rhombohedral Ba$_7$CaIr$_2$O$_{12}$ (space group R32) | r2SCAN | formation energy: -2.44 eV per atom
tetragonal La$_2$PdCu$_3$P$_4$ (space group P$\bar{4}$m2) | r2SCAN | nearest neighbours (Cu–P): 2.34 Å | nearest neighbours (Pd–P): 2.49 Å | nearest neighbours (La–P): 3.16 Å
orthorhombic Na$_2$InGaTe$_4$ (space group Amm2) | SevenNet-l3i5 (machine-learned potential) | volume: 37.8 Å³ per atom
tetragonal Sc$_4$TiNi$_5$ (space group P4/mmm) | MACE-MPA-0 (machine-learned potential) | lowest optical phonon at the zone centre (negative if imaginary): 54.27 cm⁻¹
8H-SiC | r2SCAN | lowest optical phonon at the zone centre (negative if imaginary): 114.9 cm⁻¹ | mean electronic relative permittivity: 6.592 | long-wavelength refractive index (mean over directions): 2.567 | birefringence (extraordinary less ordinary index): 0.031; vs experimental value: SiC (3C, F-43m): electronic permittivity 6.52; SiC (8-layer polytype, P63mc): size of the birefringence 0.0377 (doped, at 584 nm, interference fringes in a prism); SiC (α, P63mc): refractive index 2.68
La8RhZn2 (space group C2/m) | r2SCAN | absorption of a small sphere in water (400 to 700 nm): 16 μm²/μm³ | absorption of a small sphere in water (700 to 1350 nm): 3.7 μm²/μm³
tetragonal Y$_2$TiRuSi$_2$ (space group P$\bar{4}$m2) | r2SCAN | magnetic moment: 0.13 μB per atom
NaYCl4 (space group P2/c) | r²SCAN+rVV10 | mean Bader charge (Na): 0.89 e | mean Bader charge (Y): 2.19 e | mean Bader charge (Cl): -0.77 e
orthorhombic tridymite (SiO$_2$) (space group C222$_1$) | AM05 | volume: 13.9 Å³ per atom; vs experimental value: volume 15.08 Å³/atom (diffraction)
monoclinic MgV$_2$O$_4$ (space group Cm) | r²SCAN+U | rms displacement along one axis at 0 K (Mg): 0.048 Å | rms displacement along one axis at 0 K (V): 0.038 Å | rms displacement along one axis at 0 K (O): 0.053 Å
CaNi2As2 (space group P4/nmm) | r2SCAN | formation energy: -0.72 eV per atom
hexagonal Cr$_3$N (11$\bar{2}$0) surface (space group P6$_3$22), t$_{film}$ = 4.6 Å | r2SCAN | surface energy: 2.74 J/m²
EuCoOSe (space group P63mc) | r2SCAN | colour CIELAB (L*): 45 | colour CIELAB (a*): -1 | colour CIELAB (b*): -6 | colour CIELAB (C*): 6
orthorhombic Co$_5$NiGa$_6$ (space group Cmmm) | r2SCAN | resistivity times mean free path along worst axis: 35.4 ×10⁻¹⁶ Ω m² | spin polarisation of current: 11 %
orthorhombic BaCeCuTeSe$_2$ (space group Cmcm) | r²SCAN+rVV10 | magnetic moment: 0.00 μB per atom
orthorhombic K$_2$PdAs$_2$ (space group Cmcm) | HSE06+SOC | undoped Seebeck coefficient with scattering by density of states (900 K): 108 μV/K
AgMnO2 (space group C2/m) | r²SCAN+U | field gradient Vzz (Ag): -18.0 ×10²¹ V/m² | field gradient's asymmetry (Ag): 0.01 | field gradient Vzz (Mn): 2.68 ×10²¹ V/m² | field gradient's asymmetry (Mn): 0.26 | quadrupole coupling size (Mn): 21.4 MHz | highest NQR line (Mn): 6.34 MHz
monoclinic ScZn$_{11}$Al (space group C2/m) | r2SCAN | unscreened plasma energy of free electrons: 5.56 eV | least unscreened plasma energy over polarisations: 5.03 eV | lowest plasmon: 12.89 eV | plasmonic quality −ε1/ε2 at 633 nm: 0.03 | sunlight absorbed by an opaque piece: 32 % | daylight through a 10 nm film: 9 %
tetragonal TiTaFe$_2$ (space group P4/mmm) | r2SCAN | calculated band gap: 0.00 eV
cubic MgCd$_3$O$_4$ (space group P$\bar{4}$3m) | r2SCAN | electron effective mass: 0.19 electron masses
cubic V$_6$NiGe (space group Pm$\bar{3}$) | r2SCAN | interband ε2 (3 eV): 18 | interband ε2 (5 eV): 10
tetragonal BaCu$_4$VO(PO$_4$)$_4$ (space group P42$_1$2) | r²SCAN+U | electron density of states mass: 20 m_e | effective density of conduction states at 300 K: 2.3e+21 per cm³ | distance to the next conduction band of its spin: 0.00 eV | hole density of states mass: 18 m_e | effective density of valence states at 300 K: 2e+21 per cm³ | distance to the next valence band of its spin: 0.00 eV
monoclinic AgMn$_4$O$_8$ (space group C2/m) | HSE06 | calculated band gap: 0.00 eV
hexagonal BaVSe$_3$ (space group P6$_3$/mmc) | r2SCAN | formation energy: -1.46 eV per atom
tetragonal Ga$_2$TeSe$_4$ (space group I4/m), Br on the Se site | r²SCAN+rVV10 with HSE06 band edges | transition level above valence band (+1/0): 1.47 eV | transition level below conduction band (+1/0): 0.73 eV | transition level above valence band (0/-1): 1.50 eV | transition level below conduction band (0/-1): 0.70 eV
Mg2GaPN4 (space group Pmn21), electrons | HSE06+SOC | Seebeck coefficient at 600 K (doping 1e+18 per cm³): -444 μV/K | Seebeck coefficient at 600 K (doping 1e+19 per cm³): -251 μV/K | Seebeck coefficient at 600 K (doping 1e+20 per cm³): -93 μV/K
rhombohedral RbErO$_2$ (space group R$\bar{3}$m), T = 300 K | r2SCAN | lattice thermal conductivity (a): 11 W/(m K) | lattice thermal conductivity (b): 11 W/(m K) | lattice thermal conductivity (c): 4.9 W/(m K)
monoclinic KLiPO$_3$F·H$_2$O (space group P2$_1$/c), n-type conduction | r²SCAN+SOC | Seebeck coefficient at 300 K (doping 1e+18 per cm³): -415 μV/K | Seebeck coefficient at 300 K (doping 1e+19 per cm³): -223 μV/K | Seebeck coefficient at 300 K (doping 1e+20 per cm³): -75 μV/K
tetragonal Mg$_5$AuIn (space group P4/mmm) | r2SCAN | plasma frequency: 5.92 eV | rms Fermi velocity: 9.70 ×10⁵ m/s | resistivity times mean free path: 14.3 ×10⁻¹⁶ Ω m² | lowest plasma frequency: 5.22 eV | highest plasma frequency: 6.25 eV | resistivity times mean free path along best axis: 12.9 ×10⁻¹⁶ Ω m²
orthorhombic LaPS (space group Pnma), Sb on the P site, 1 in every 8 substituted | PBEsol | calculated gap between filled and empty levels: 0.161 eV
monoclinic Ag$_2$SiTe$_3$ (space group Cc) | r²SCAN+rVV10 | electron effective mass: 0.14 electron masses
Heusler FeCo$_2$Ga | SevenNet-0 (machine-learned potential) | formation energy: -0.25 eV per atom; vs experimental value: formation enthalpy -103.2 kJ/mol (powder, 298 K, high-temperature direct synthesis calorimetry)